Calculated properties

r²SCAN predicts that InAl3Sb4 in P-43m has a temperature coefficient of the valence band edge at room temperature (fixed lattice) of 0.17 meV/K, a shift of the valence band top due to zero-point vibrations in a fixed cell of 21 meV and a valence band edge shift at room temperature (fixed lattice) of 59 meV.

r²SCAN predicts that La2YPt4Ge3 in P-4m2 has a lanthanum 5d density of states at the Fermi energy per eV per lanthanum atom of 0.85, a lanthanum 4f density of states at the Fermi energy per eV per lanthanum atom of 0.13, an yttrium 4d density of states at the Fermi energy per eV per yttrium atom of 0.73, a platinum 5d density of states at the Fermi energy per eV per platinum atom of 0.40, a germanium 4s density of states at the Fermi energy per eV per germanium atom of 0.053 and a germanium 4p density of states at the Fermi energy per eV per germanium atom of 0.55.

r2SCAN with spin–orbit coupling predicts that triclinic disilver dimolybdate has a ratio of electrical conductivity to relaxation time at 900 K without doping of 3.8e-05 ×10¹⁸ per Ω m s.

PET-OMat-S (machine-learned potential) predicts that TiTa4Co5 in P4/mmm has an E_f of -0.2 eV atom⁻¹.

r²SCAN predicts that ZrV2Te4 in C2/m has an electronic DOS in a window of about ±0.2 eV centered on the Fermi energy of 0.322 states/eV per atom and a maximum local spin moment of 2.188 μ_B.

HSE gives Sc4O in Pm-3m an electronic DOS in a window of about ±0.4 eV centered on the Fermi energy of 1.164 states/eV per atom.

r2SCAN, from the elastic constants gives tetraindium triselenide in Pnnm a polycrystalline P-wave velocity V_P of 2.93 km s⁻¹, a v_t (polycrystal) of 1.68 km s⁻¹ and an elastic Debye temperature of 180 K. When it is measured, the longitudinal speed of sound is 3.15 km/s (polycrystal, ultrasonic measurement), the transverse speed of sound is 1.81 km/s (polycrystal, ultrasonic measurement) and the Debye temperature is 198 K (from elastic constants, ultrasonic pulse-echo).

r2SCAN+rVV10 predicts that SbAsSe4 in P2_1 has a magnetic moment of 0.0 Bohr magnetons per atom.

LDA+SOC gives BaCaAg2As2 in P-3m1 (+2% biaxial strain in the (11-20) plane) a strain energy of 6.284 meV atom⁻¹ and an average in-plane normal stress (+ tensile, − compressive) of 2.113 GPa.

r2SCAN+rVV10 with HSE06 band edges predicts that interstitial W in 2H-WS2 in P63/mmc has an acceptor level (0/-) above E_v of 1.10 eV, an acceptor level (0/-) below E_c of 0.47 eV, a double acceptor level (-/2-) above E_v of 1.49 eV and a double acceptor level (-/2-) below E_c of 0.09 eV.

r2SCAN with spin–orbit coupling gives Mg6Sn2Si in Immm (remark: The undoped crystal's own electrons and holes change the coefficient by 10 μV/K or more up to 10¹⁸ per cm³ at 300 K, up to 10¹⁹ at 600 K and up to 10²⁰ at 900 K, and the second set's often at heavier doping and lower temperature too. Those values, of which some even have their sign reversed, hang on the gap, and on giving electrons and holes the same relaxation time. r2SCAN usually makes a gap too narrow. HSE06 gives these bands a gap of 0.26 eV) an undoped electrical conductivity over relaxation time along the a axis at room temperature of 0.071 ×10¹⁸ per Ω m s, an undoped electrical conductivity over relaxation time along the a axis at 600 K of 1.5 ×10¹⁸ per Ω m s, an undoped electrical conductivity over relaxation time along the a axis at 900 K of 5.9 ×10¹⁸ per Ω m s, a σ_b/τ (undoped, 300 K) of 0.027 ×10¹⁸ per Ω m s, a σ_b/τ (undoped, 600 K) of 0.89 ×10¹⁸ per Ω m s and a σ_b/τ (undoped, 900 K) of 4.0 ×10¹⁸ per Ω m s.

r²SCAN gives Tb2Cu2In in P4/mbm an ε″ (interband, 3 eV) of 12 and an ε″ (interband, 5 eV) of 6.0.

r²SCAN predicts that Sn6Se5Te in P-3m1 has an E_f of -0.4 eV atom⁻¹.

r2SCAN+U+rVV10 shifted to the HSE06 gap predicts that CrF3·2H2O in P21/c has a static index of refraction (electronic only) of 1.53, a high-frequency dielectric constant of 2.35, an index of refraction at 589 nm of 1.54, a birefringence Δn at long wavelengths of 0.056, a Δn at 589 nm of 0.057 and an Abbe coefficient of 67.

HSEsol gives Sc2TiGa in P4/mmm (on the lattice of Sc2HfGa) an electronic DOS in a window of about ±0.2 eV centered on the Fermi energy of 0.730 states/eV per atom and an average Fermi velocity of 3.901 10⁵ m/s.

r2SCAN+rVV10 gives silver gallium ditelluride in P2_1/c an elastic stiffness C44 of 16.5 GPa, an elastic stiffness C55 of 15.9 GPa, an elastic stiffness C66 of 12.6 GPa, an elastic stiffness C15 of 1.1 GPa, an elastic stiffness C25 of 0.2 GPa and an elastic stiffness C35 of -5.9 GPa.

r²SCAN gives Sc3Pd12In in P4/mmm an ε″ (interband, 3 eV) of 13 and an ε″ (interband, 5 eV) of 6.9.

r2SCAN+U+rVV10 gives nickel(IV) fluoride in C2/m a m_e* (14° from [001]) of 1.4 mₑ, an effective electron mass in the b direction of 3.8 mₑ and an electron effective mass at 14° from the normal to the bc plane of 5.1 mₑ.

TM gives NpIrSn in P-62m an electronic DOS in a window of about ±0.4 eV centered on the Fermi energy of 1.113 states/eV per atom, a DOS spin polarization near E_F of 70.43 % and a maximum local spin moment of 3.328 μ_B.

r²SCAN predicts that La2Co3Ru in Cm has an electronic density of states at the Fermi level N(E_F) of 0.74 per eV per atom.

r2SCAN+rVV10 with HSE06 band edges predicts that Sn on the Ag site in Ag2SnSe2S in Cmc2_1 (remark: further charges may be stable) has a double donor level (2+/+) above E_v of 0.01 eV, a double donor level (2+/+) below E_c of 0.80 eV, a donor level (+/0) above E_v of 0.80 eV and a donor level (+/0) below E_c of 0.01 eV.

vdW-DF-cx gives TlGa3Al2Sb6 in P3m1 (remark: doubtful: it includes the strain energy of another functional's geometry) an E_f of 0.0 eV atom⁻¹.

r²SCAN gives LaScZnGa in F-43m a bare plasma frequency ω_pl of 3.51 eV, a root-mean-square Fermi velocity of 3.75 ×10⁵ m/s and a product of electrical resistivity ρ and carrier mean free path λ of 16.8 ×10⁻¹⁶ Ω m².

MACE-MPA-0 (machine-learned potential) gives Ag5In in P-62m a bulk modulus B of 70 GPa.

revPBE0 gives BeTe in F-43m (+1.5% shear strain between [110] and [001]) a calculated band gap of 3.4 eV. In the lab, unstrained BeTe (zincblende, F-43m) shows a band gap of 2.7 eV.

rVV10 predicts that Sn2PtS3Se3 in Cm has a calculated direct gap E_g,dir of 0.927 eV.

r²SCAN predicts that C incorporated on the P sublattice neighboring C incorporated on the P sublattice in zinc-blende indium monophosphide in F-43m has a metastable double donor level (2+/+) above E_v of 0.63 eV.

DD-RSH-CAM predicts that K2Li2HfTe4 in C222 has a calculated band gap of 3.1 eV.

r2SCAN with spin–orbit coupling predicts that n-type carriers in thallium tetrafluoroaluminate in I4/mcm has a highest power factor normalised by the relaxation time at room temperature of 13 ×10¹⁰ W/(m K² s), a highest power factor normalised by the relaxation time at 600 K of 40 ×10¹⁰ W/(m K² s) and a highest power factor normalised by the relaxation time at 900 K of 67 ×10¹⁰ W/(m K² s).

r2SCAN+rVV10 with HSE06 band edges predicts that Li incorporated on the Sr sublattice in SrCaTeSe in R3m (in the growth that favours it most) (remark: further charges may be stable) has an E_f(q = 0, E_F = E_VBM) of 1.02 eV and an E_f(q = -1, E_F = E_VBM) of 1.40 eV.

r²SCAN gives SnSi2Ge2 in Cm a frequency of the lowest Γ-point optical mode (negative values denote imaginary frequencies) of 61.23 1/cm.

G0W0 from r2SCAN predicts that TiSnO4 in Cmmm has a fast impact-ionisation onset E_onset (electrons, G0W0) of 8 eV, a calculated G₀W₀ QP energy gap taken as input to the ionization rates of 3.70 eV, an onset of fast hole impact ionization (II) in one-shot GW of 6.1 eV and an electron lifetime τ(E_c + 15 eV) from G_0W_0 of 1.16 fs.